At the HSE06 hybrid DFT level, CaSn2P2 (#194) shows an electronic permittivity of 8.91, a refractive index of 2.99, a birefringence of 0.604, a reflectance below the gap of 0.248 and an electronic polarisability of 24.8 Å³ per formula unit.
At the r²SCAN and r²SCAN+rVV10 level, Ag2ZnGeTe4 (#82) shows an electronic permittivity of 11.8, an ionic permittivity of 1.90, a refractive index of 3.43, a birefringence of 0.085, a reflectance below the gap of 0.301 and an electronic polarisability of 44.7 Å³ per formula unit.
According to r2SCAN meta-GGA, LaGaOS2 (Pbcm) has an electronic permittivity of 6.25, an ionic permittivity of 16.2, a refractive index of 2.50, a birefringence of 0.150, a reflectance below the gap of 0.184 and an electronic polarisability of 14.1 Å³ per formula unit.
According to r²SCAN and r²SCAN+rVV10, Mg2HgTe3 (#9) has an electronic permittivity of 6.59, an ionic permittivity of 3.97, a refractive index of 2.57, a birefringence of 0.043, a reflectance below the gap of 0.193 and an electronic polarisability of 31.5 Å³ per formula unit.
According to HSE06 hybrid DFT, Sr4GeSe5 (#79) has an electronic permittivity of 5.63, a refractive index of 2.37, a birefringence of 0.126, a reflectance below the gap of 0.166 and an electronic polarisability of 42.4 Å³ per formula unit.
At the r2SCAN meta-GGA level, LaY2Ta3O12 (#15) shows an electronic permittivity of 4.30, a lowest optical vibration at Γ of 48 cm⁻¹, a highest vibration at Γ, with the longitudinal shift of 832 cm⁻¹, a lowest polar vibration of 53 cm⁻¹ and a static birefringence of 2.26.
According to r2SCAN meta-GGA, ZnS2 (Pa-3) has an electronic permittivity of 7.52, an ionic permittivity of 8.89, a refractive index of 2.74, a birefringence of 0.000, a reflectance below the gap of 0.217 and an electronic polarisability of 8.61 Å³ per formula unit.
At the HSE06 hybrid DFT level, AgB4O6F (#5) shows an electronic permittivity of 2.43, a refractive index of 1.56, a birefringence of 0.159, a reflectance below the gap of 0.048 and an electronic polarisability of 10.7 Å³ per formula unit.
At the r2SCAN meta-GGA level, N-melilite (Y2Si3O3N4) shows an electronic permittivity of 4.18, an ionic permittivity of 8.91, a refractive index of 2.04, a birefringence of 0.002, a reflectance below the gap of 0.118 and an electronic polarisability of 17.3 Å³ per formula unit.
According to HSE06 hybrid DFT, PON (I212121) has an electronic permittivity of 2.97, a refractive index of 1.72, a birefringence of 0.133, a reflectance below the gap of 0.071 and an electronic polarisability of 3.53 Å³ per formula unit.
At the r²SCANh level, Mg4HgS5 (#160) shows an electronic permittivity of 4.31, a lowest optical vibration at Γ of 28 cm⁻¹ and a highest vibration at Γ, with the longitudinal shift of 426 cm⁻¹.
At the HSE06 hybrid DFT level, In2TeS4 (I4/m) shows an electronic permittivity of 7.04, a refractive index of 2.65, a birefringence of 0.371, a reflectance below the gap of 0.205 and an electronic polarisability of 28.5 Å³ per formula unit.
At the r²SCANh level, BT4 (BaTi4O9) (#59) shows an electronic permittivity of 4.88.
At the r²SCAN+U and HSE06 level, BaV2(P2O7)2 (C2/c) shows an electronic permittivity of 2.95, an ionic permittivity of 6.18, a refractive index of 1.72, a birefringence of 0.031, a reflectance below the gap of 0.070 and an electronic polarisability of 24.9 Å³ per formula unit.
At the r2SCAN meta-GGA level, YAgS2 (Pnma) shows an electronic permittivity of 6.26, a refractive index of 2.50, a birefringence of 0.118, a reflectance below the gap of 0.184, an electronic polarisability of 13.9 Å³ per formula unit and a highest polar longitudinal frequency of 347 cm-1.
According to HSE06 hybrid DFT, BaGa2Sb2O7 (R32) has an electronic permittivity of 3.20, a lowest optical vibration at Γ of 37 cm⁻¹ and a highest vibration at Γ, with the longitudinal shift of 926 cm⁻¹.
According to r²SCAN+U and HSE06, NiB4O7 (Cmcm) has an electronic permittivity of 3.17, an ionic permittivity of 3.94, a refractive index of 1.78, a birefringence of 0.036, a reflectance below the gap of 0.079 and an electronic polarisability of 8.96 Å³ per formula unit.
According to HSE06 hybrid DFT, CuMg2Co3O8 (#160) has an electronic permittivity of 10.2, a refractive index of 3.20, a birefringence of 1.273, a reflectance below the gap of 0.274 and an electronic polarisability of 24.2 Å³ per formula unit.
According to r²SCAN+U and HSE06, Fe2Cr(PO4)3 (#167) has an electronic permittivity of 3.45, an ionic permittivity of 5.90, a refractive index of 1.86, a birefringence of 0.013, a reflectance below the gap of 0.090 and an electronic polarisability of 22.6 Å³ per formula unit.
According to r2SCAN meta-GGA, (H3O)LiSO4 (Pna21) has an electronic permittivity of 2.23, an ionic permittivity of 3.84, a refractive index of 1.49, a birefringence of 0.045, a reflectance below the gap of 0.039 and an electronic polarisability of 6.87 Å³ per formula unit.
According to r²SCAN+U and HSE06, NiSbBO5 (C2/c) (remark: has imaginary modes) has an electronic permittivity of 3.75, a refractive index of 1.94, a birefringence of 0.110, a reflectance below the gap of 0.102, an electronic polarisability of 9.11 Å³ per formula unit and a highest polar longitudinal frequency of 1036 cm-1.
At the r2SCAN meta-GGA level, lithium trisilicate (Li2Si3O7) (#57) shows an electronic permittivity of 2.36, an ionic permittivity of 2.28, a refractive index of 1.54, a birefringence of 0.012, a reflectance below the gap of 0.045 and an electronic polarisability of 10.7 Å³ per formula unit.
According to HSE06 hybrid DFT, Cs2PtH4 (#136) has an electronic permittivity of 2.75, a refractive index of 1.66, a birefringence of 0.015, a reflectance below the gap of 0.061 and an electronic polarisability of 14.8 Å³ per formula unit.
At the HSE06 hybrid DFT level, AgNiInF6 (#163) shows an electronic permittivity of 2.31, a refractive index of 1.52, a birefringence of 0.047, a reflectance below the gap of 0.043 and an electronic polarisability of 9.46 Å³ per formula unit.
At the HSE06 hybrid DFT level, aluminum trifluoride (AlF3) (#204) shows an electronic permittivity of 1.88, a refractive index of 1.37, a birefringence of 0.000, a reflectance below the gap of 0.025 and an electronic polarisability of 2.39 Å³ per formula unit. Experimentally, AlF3 (R-3c) has a refractive index of 1.35 (at 500 nm).
At the r2SCAN meta-GGA level, La2O2(SeO4) (#15) shows an electronic permittivity of 3.84, an ionic permittivity of 10.9, a refractive index of 1.96, a birefringence of 0.058, a reflectance below the gap of 0.105 and an electronic polarisability of 15.0 Å³ per formula unit.
At the HSE06 hybrid DFT level, tungsten(IV) sulfide (WS2) (#187) shows an electronic permittivity of 9.80, a refractive index of 3.13, a birefringence of 1.375, a reflectance below the gap of 0.266 and an electronic polarisability of 9.97 Å³ per formula unit. In experiments on WS2 (3R, R3m), the electronic permittivity is 6.8 (along c, 77 K, derived from reflectance at 0.83 um, liquid-nitrogen temperature). In experiments on WS2 (P63/mmc), the size of the birefringence is 1.31 (roughly, optically negative, for light of 1,550 nm, by spectroscopic ellipsometry, on exfoliated multilayer flakes). In experiments on WS2 (layered, uniaxial, P63/mmc), the refractive index is 2.44 (at 1550 nm, along c, spectroscopic ellipsometry).
At the r2SCAN meta-GGA level, Ba3CaTi2O8 (P-3m1) (remark: has imaginary modes) shows an electronic permittivity of 3.68, a refractive index of 1.92, a birefringence of 0.104, a reflectance below the gap of 0.099, an electronic polarisability of 26.3 Å³ per formula unit and a highest polar longitudinal frequency of 896 cm-1.
According to r2SCAN meta-GGA, HfZrO4 (P-1) has an electronic permittivity of 4.70, an ionic permittivity of 14.1, a refractive index of 2.17, a birefringence of 0.089, a reflectance below the gap of 0.136 and an electronic polarisability of 9.23 Å³ per formula unit.
According to r²SCAN and r²SCAN+rVV10, BeBr2 (Ibam) has an electronic permittivity of 3.00, an ionic permittivity of 1.03, a refractive index of 1.73, a birefringence of 0.104, a reflectance below the gap of 0.072 and an electronic polarisability of 7.50 Å³ per formula unit.
According to HSE06 hybrid DFT, NaMo6Cl13 (#2) has an electronic permittivity of 3.89, a refractive index of 1.97, a birefringence of 0.082, a reflectance below the gap of 0.107 and an electronic polarisability of 55.7 Å³ per formula unit.
According to HSE06 hybrid DFT, Sr2CaBN3 (#123) has an electronic permittivity of 4.67, a refractive index of 2.16, a birefringence of 0.382, a reflectance below the gap of 0.135 and an electronic polarisability of 15.2 Å³ per formula unit.